Calculated properties

Task: estimate the r²SCAN+D3 result for 3R-copper(I) chromite.
Answer: c33 512 GPa, c44 31.1 GPa and c66 76.8 GPa
In experiments on it, the C33 is 470 GPa (experimental value quoted from Aktas et al.).

Task: estimate the rVV10 result for rhombohedral As4Se3 (tetraarsenic triselenide) (R-3m).
Answer: volume per atom 24 Å3/atom

Q: What does PBEsol give for stannite CdCu2SiTe4 (+1.5% (001) biaxial strain) (remark: without LO-TO splitting)?
A: The maximum zone-center phonon frequency (no LO-TO splitting) is 343 1/cm.

Task: estimate the r²SCAN result for the (001) face of orthorhombic Ga2In2IrCa (Pmma) (terminated by Ca over 2 In).
Answer: outward displacement of the outermost Ca atoms relative to the slab centre -0.20 Å

Task: estimate the r²SCAN result for tetragonal Ti3Tb2Si4 (P4_12_12).
Answer: shortest Si–Si bond length 2.50 Å, minimum Ti–Si interatomic distance 2.56 Å and minimum Tb–Si interatomic distance 2.84 Å

Q: What does r²SCAN+rVV10 give for cubic SrNa6Br8 (Fm-3m)?
A: The occupation n_4p per Br atom is 5.7 and the centroid of the occupied Br 4p PDOS (E_VBM = 0) is -0.88 eV.

Q: What does r²SCAN give for LaNi (Cmcm)?
A: The intraband plasma frequency Ωp is 4.5 eV, the Fermi-surface rms of the electron group velocity is 0.47 ×10⁶ m/s, the logarithmic average phonon frequency ω_log is 8.0 meV, the ħω̄_2 is 9.5 meV, the λ⟨(ħω)²⟩ is 67 meV² and the phonon energy at 50% of the integrated e-ph coupling strength λ is 8.2 meV.

Q: What does HSE06 + SOC give for n-type conduction in monoclinic Ca4Mg[B4O6(OH)6](CO3)2 (C2/m)?
A: The S at carrier concentration 1e+18 cm⁻³ and T = 900 K is -674 μV K⁻¹, the S at carrier concentration 1e+19 cm⁻³ and T = 900 K is -476 μV K⁻¹, the S at carrier concentration 1e+20 cm⁻³ and T = 900 K is -278 μV K⁻¹ and the S at carrier concentration 1e+21 cm⁻³ and T = 900 K is -80 μV K⁻¹.

Q: What does evGW0@r²SCAN give for orthorhombic ordered Mg0.5Zn0.5S (Pmc2_1)?
A: The computed energy gap is 4.6 eV.

Q: What does optB88-vdW give for 4Hb-tantalum disulphide (+0.5% (0001) biaxial strain)?
A: The computed energy gap is 0.0 eV.

Q: What does r²SCAN give for monoclinic V2NpK3S6 (C2/m)?
A: The volume per atom is 23 Å3/atom.

Q: What does r²SCAN give for orthorhombic Ga3ZnCa2 (Fmmm)?
A: The minimum Zn–Ga interatomic distance is 2.52 Å, the shortest Ga–Ga bond length is 2.54 Å, the minimum Ca–Zn interatomic distance is 3.17 Å and the minimum Ca–Ga interatomic distance is 3.18 Å.

Q: What does r²SCAN give for NaAgF4 (I4/mcm)?
A: The 298 K rms displacement ⟨u_c²⟩^(1/2) of sodium atoms is 0.123 Å, the Na RMS displacement ⊥ c at 298 K is 0.127 Å, the 298 K rms displacement ⟨u_c²⟩^(1/2) of silver atoms is 0.105 Å, the Ag RMS displacement ⊥ c at 298 K is 0.095 Å, the 298 K rms displacement ⟨u_c²⟩^(1/2) of fluorine atoms is 0.137 Å and the F RMS displacement ⊥ c at 298 K is 0.129 Å.

Q: What does PET-OMat-S+D3(BJ) (machine-learned potential) give for tetragonal ordered Sr0.5Ca0.5O (I4_1/amd)?
A: The Debye temperature from elastic wave velocities is 517.6 K.

Task: estimate the r²SCAN+rVV10 with HSE06 band edges result for hexagonal WSe2(0001) grown on hexagonal CuScO2(10-10).
Answer: valence band offset (film relative to the substrate) 0.631 eV and conduction band offset (film relative to the substrate) -1.61 eV

Task: estimate the r²SCAN result for monoclinic HfScLa2As4 (P2/m).
Answer: elastic tensor component C44 71.7 GPa, elastic tensor component C55 71.1 GPa, elastic tensor component C66 54.0 GPa, elastic tensor component C15 -22.5 GPa, elastic tensor component C25 22.3 GPa and elastic tensor component C35 -0.6 GPa